Crystal & Space group & Case & Method & Remark & Result & experimental value \\
\hline
tetragonal Ag$_{2}$GaAlO$_{4}$ & I$\bar{4}$, no. 82 & at 300 K & r²SCAN & - & lattice thermal conductivity 0.99 W/(m K); isotopically pure lattice thermal conductivity 0.99 W/(m K); lattice thermal conductivity in 100 nm grains 0.93 W/(m K); lattice thermal diffusivity 0.40 mm²/s; isochoric heat capacity 2.46 MJ/(m³ K); heat capacity weighted anharmonic linewidth percent of frequency 6.5 & - \\
H-LaBO3 & P21/m & at 300 K & r²SCAN & - & lattice thermal conductivity (a) 2.9 W/(m K); lattice thermal conductivity (b) 2.5 W/(m K); lattice thermal conductivity (c) 1.8 W/(m K) & - \\
orthorhombic MgZn$_{3}$O$_{4}$ & Pmn2$_{1}$, no. 31 & at 300 K & r²SCAN & - & lattice thermal conductivity 28 W/(m K); isotopically pure lattice thermal conductivity 30 W/(m K); lattice thermal conductivity in 100 nm grains 12 W/(m K); lattice thermal diffusivity 10 mm²/s; isochoric heat capacity 2.74 MJ/(m³ K); heat capacity weighted anharmonic linewidth percent of frequency 1.0 & - \\
monoclinic Sr$_{2}$(O$_{2}$)F$_{2}$ & C2/m, no. 12 & at 300 K & r²SCAN & - & lattice thermal conductivity 5.3 W/(m K); isotopically pure lattice thermal conductivity 5.3 W/(m K); lattice thermal conductivity in 100 nm grains 3.9 W/(m K); lattice thermal diffusivity 2.3 mm²/s; isochoric heat capacity 2.33 MJ/(m³ K); heat capacity weighted anharmonic linewidth percent of frequency 3.0 & - \\
orthorhombic Sr$_{2}$MgBiSb & Cmc2$_{1}$, no. 36 & at 600 K & r²SCAN+rVV10 & - & lattice thermal conductivity 0.92 W/(m K); isotopically pure lattice thermal conductivity 0.92 W/(m K); lattice thermal conductivity in 100 nm grains 0.74 W/(m K); lattice thermal diffusivity 0.77 mm²/s; isochoric heat capacity 1.19 MJ/(m³ K); heat capacity weighted anharmonic linewidth percent of frequency 3.7 & - \\
MgSb2Se4 & C2/m & at 300 K & r²SCAN+rVV10 & - & lattice thermal conductivity 2.2 W/(m K); isotopically pure lattice thermal conductivity 2.2 W/(m K); lattice thermal conductivity in 100 nm grains 1.6 W/(m K); lattice thermal diffusivity 1.5 mm²/s; isochoric heat capacity 1.40 MJ/(m³ K); heat capacity weighted anharmonic linewidth percent of frequency 2.9 & - \\
monoclinic Mg$_{2}$ZrO$_{4}$ & C2/m, no. 12 & at 300 K & r²SCAN & - & lattice thermal conductivity 13 W/(m K); isotopically pure lattice thermal conductivity 13 W/(m K); lattice thermal conductivity in 100 nm grains 7.0 W/(m K); lattice thermal diffusivity 5.5 mm²/s; isochoric heat capacity 2.39 MJ/(m³ K); heat capacity weighted anharmonic linewidth percent of frequency 2.1 & - \\
rhombohedral La$_{2}$MgNiO$_{6}$ & R$\bar{3}$, no. 148 & at 600 K & r²SCAN+U & - & lattice thermal conductivity (a) 1.7 W/(m K); lattice thermal conductivity (b) 1.7 W/(m K); lattice thermal conductivity (c) 1.9 W/(m K) & - \\
LuN & Fm-3m & at 600 K & r²SCAN & - & lattice thermal conductivity 14 W/(m K); isotopically pure lattice thermal conductivity 14 W/(m K); lattice thermal conductivity in 100 nm grains 10 W/(m K); lattice thermal diffusivity 4.6 mm²/s; isochoric heat capacity 2.96 MJ/(m³ K); heat capacity weighted anharmonic linewidth percent of frequency 3.0 & - \\
monoclinic cupric selenite & P2$_{1}$/c, no. 14 & at 300 K & r²SCAN+rVV10 & - & lattice thermal conductivity 4.4 W/(m K); isotopically pure lattice thermal conductivity 4.5 W/(m K); lattice thermal conductivity in 100 nm grains 3.2 W/(m K); lattice thermal diffusivity 1.9 mm²/s; isochoric heat capacity 2.38 MJ/(m³ K); heat capacity weighted anharmonic linewidth percent of frequency 2.4 & - \\
monoclinic Ca$_{2}$PtAlO$_{6}$ & P2$_{1}$/c, no. 14 & at 300 K & r²SCAN & metallic, and in good metals electrons carry most of the heat; the lattice part leaves out scattering by electrons, so may be too high & lattice thermal conductivity 8.2 W/(m K); isotopically pure lattice thermal conductivity 8.2 W/(m K); lattice thermal conductivity in 100 nm grains 5.2 W/(m K); lattice thermal diffusivity 2.8 mm²/s; isochoric heat capacity 2.94 MJ/(m³ K); heat capacity weighted anharmonic linewidth percent of frequency 1.5 & - \\
monoclinic Ag$_{2}$CuMnO$_{4}$ & P2/m, no. 10 & at 600 K & r²SCAN+U & - & lattice thermal conductivity (a) 3.0 W/(m K); lattice thermal conductivity (b) 8.7 W/(m K); lattice thermal conductivity (c) 5.9 W/(m K) & - \\
rhombohedral Sc$_{6}$TeO$_{12}$ & R$\bar{3}$, no. 148 & at 600 K & r²SCAN & - & lattice thermal conductivity (a) 3.8 W/(m K); lattice thermal conductivity (b) 3.8 W/(m K); lattice thermal conductivity (c) 4.6 W/(m K) & - \\
ZnIn4P4S & R3m & at 300 K & r²SCAN+rVV10 & - & lattice thermal conductivity (a) 12 W/(m K); lattice thermal conductivity (b) 12 W/(m K); lattice thermal conductivity (c) 13 W/(m K) & - \\
triclinic AgMg$_{2}$WO$_{6}$ & P1, no. 1 & at 300 K & r²SCAN & - & lattice thermal conductivity (a) 4.2 W/(m K); lattice thermal conductivity (b) 3.5 W/(m K); lattice thermal conductivity (c) 4.3 W/(m K) & - \\
hexagonal Sr$_{6}$MnN$_{5}$ & P6$_{3}$/mcm, no. 193 & at 300 K & r²SCAN & - & lattice thermal conductivity (a) 2.5 W/(m K); lattice thermal conductivity (b) 2.5 W/(m K); lattice thermal conductivity (c) 3.0 W/(m K) & - \\
monoclinic CoTeSe$_{2}$ & P2$_{1}$/m, no. 11 & at 300 K & r²SCAN+rVV10 & metallic, and in good metals electrons carry most of the heat; the lattice part leaves out scattering by electrons, so may be too high & lattice thermal conductivity 1.6 W/(m K); isotopically pure lattice thermal conductivity 1.6 W/(m K); lattice thermal conductivity in 100 nm grains 1.3 W/(m K); lattice thermal diffusivity 0.90 mm²/s; isochoric heat capacity 1.73 MJ/(m³ K); heat capacity weighted anharmonic linewidth percent of frequency 3.8 & - \\
triclinic BaSbF$_{7}$ & P$\bar{1}$, no. 2 & at 300 K & r²SCAN & - & lattice thermal conductivity (a) 0.95 W/(m K); lattice thermal conductivity (b) 0.58 W/(m K); lattice thermal conductivity (c) 0.62 W/(m K) & - \\
tetragonal LB4 & I4$_{1}$cd, no. 110 & at 600 K & r²SCAN & - & lattice thermal conductivity (a) 2.4 W/(m K); lattice thermal conductivity (b) 2.4 W/(m K); lattice thermal conductivity (c) 1.6 W/(m K) & - \\
AgGeO(AsO4) & C2/c & at 600 K & r²SCAN & - & lattice thermal conductivity 2.0 W/(m K); isotopically pure lattice thermal conductivity 2.0 W/(m K); lattice thermal conductivity in 100 nm grains 1.8 W/(m K); lattice thermal diffusivity 0.61 mm²/s; isochoric heat capacity 3.28 MJ/(m³ K); heat capacity weighted anharmonic linewidth percent of frequency 5.6 & - \\
orthorhombic Ba$_{3}$Se$_{2}$S & Immm, no. 71 & at 300 K & r²SCAN+rVV10 & - & lattice thermal conductivity 5.3 W/(m K); isotopically pure lattice thermal conductivity 5.4 W/(m K); lattice thermal conductivity in 100 nm grains 3.3 W/(m K); lattice thermal diffusivity 4.6 mm²/s; isochoric heat capacity 1.16 MJ/(m³ K); heat capacity weighted anharmonic linewidth percent of frequency 1.6 & - \\
trigonal NaLi$_{2}$AcBi$_{2}$ & P$\bar{3}$m1, no. 164 & at 600 K & r²SCAN+rVV10 & - & lattice thermal conductivity 1.9 W/(m K); isotopically pure lattice thermal conductivity 1.9 W/(m K); lattice thermal conductivity in 100 nm grains 1.4 W/(m K); lattice thermal diffusivity 1.2 mm²/s; isochoric heat capacity 1.51 MJ/(m³ K); heat capacity weighted anharmonic linewidth percent of frequency 4.3 & - \\
Ba5Pt2O9 & P321 & at 600 K & r²SCAN & - & lattice thermal conductivity (a) 0.96 W/(m K); lattice thermal conductivity (b) 0.96 W/(m K); lattice thermal conductivity (c) 1.4 W/(m K) & - \\
monoclinic CdZnTe$_{2}$ & Cm, no. 8 & at 300 K & r²SCAN+rVV10 & - & lattice thermal conductivity (a) 4.2 W/(m K); lattice thermal conductivity (b) 4.3 W/(m K); lattice thermal conductivity (c) 4.0 W/(m K) & Cd0.5Zn0.5Te (alloy, F-43m): thermal conductivity = 2.473 W/(m K) (295 K, photopyroelectric diffusivity and effusivity) \\
rhombohedral hafnium(IV) selenide & R$\bar{3}$m, no. 166 & at 300 K & r²SCAN+rVV10 & - & lattice thermal conductivity (a) 12 W/(m K); lattice thermal conductivity (b) 12 W/(m K); lattice thermal conductivity (c) 2.2 W/(m K) & - \\
orthorhombic Sr$_{3}$Ga$_{2}$N$_{4}$ & Pnna, no. 52 & at 300 K & r²SCAN & - & lattice thermal conductivity 2.7 W/(m K); isotopically pure lattice thermal conductivity 2.7 W/(m K); lattice thermal conductivity in 100 nm grains 2.1 W/(m K); lattice thermal diffusivity 1.2 mm²/s; isochoric heat capacity 2.14 MJ/(m³ K); heat capacity weighted anharmonic linewidth percent of frequency 2.4 & - \\
rhombohedral Sr$_{6}$BiFe(BO$_{3}$)$_{6}$ & R$\bar{3}$, no. 148 & at 300 K & r²SCAN+U & - & lattice thermal conductivity (a) 1.3 W/(m K); lattice thermal conductivity (b) 1.3 W/(m K); lattice thermal conductivity (c) 1.6 W/(m K) & - \\
Pb2(BO3)Br & P321 & at 300 K & r²SCAN & - & lattice thermal conductivity 0.90 W/(m K); isotopically pure lattice thermal conductivity 0.92 W/(m K); lattice thermal conductivity in 100 nm grains 0.81 W/(m K); lattice thermal diffusivity 0.59 mm²/s; isochoric heat capacity 1.52 MJ/(m³ K) & - \\
rorisite (calcium chlorofluoride) & P4/nmm, no. 129 & at 600 K & r²SCAN & - & lattice thermal conductivity 1.9 W/(m K); isotopically pure lattice thermal conductivity 1.9 W/(m K); lattice thermal conductivity in 100 nm grains 1.8 W/(m K); lattice thermal diffusivity 0.79 mm²/s; isochoric heat capacity 2.36 MJ/(m³ K); heat capacity weighted anharmonic linewidth percent of frequency 6.5 & - \\
orthorhombic YAuSnS$_{3}$ & Pnma, no. 62 & at 600 K & r²SCAN & - & lattice thermal conductivity 0.66 W/(m K); isotopically pure lattice thermal conductivity 0.66 W/(m K); lattice thermal conductivity in 100 nm grains 0.57 W/(m K); lattice thermal diffusivity 0.39 mm²/s; isochoric heat capacity 1.69 MJ/(m³ K); heat capacity weighted anharmonic linewidth percent of frequency 6.7 & - \\
Ru2Sb3P & Pm & at 300 K & r²SCAN & - & lattice thermal conductivity 15 W/(m K); isotopically pure lattice thermal conductivity 15 W/(m K); lattice thermal conductivity in 100 nm grains 8.6 W/(m K); lattice thermal diffusivity 7.6 mm²/s; isochoric heat capacity 1.94 MJ/(m³ K); heat capacity weighted anharmonic linewidth percent of frequency 0.56 & - \\
monoclinic LiHoO$_{2}$ & P2$_{1}$/c, no. 14 & at 300 K & r²SCAN & - & lattice thermal conductivity 6.6 W/(m K); isotopically pure lattice thermal conductivity 6.7 W/(m K); lattice thermal conductivity in 100 nm grains 4.3 W/(m K); lattice thermal diffusivity 2.6 mm²/s; isochoric heat capacity 2.58 MJ/(m³ K); heat capacity weighted anharmonic linewidth percent of frequency 2.4 & - \\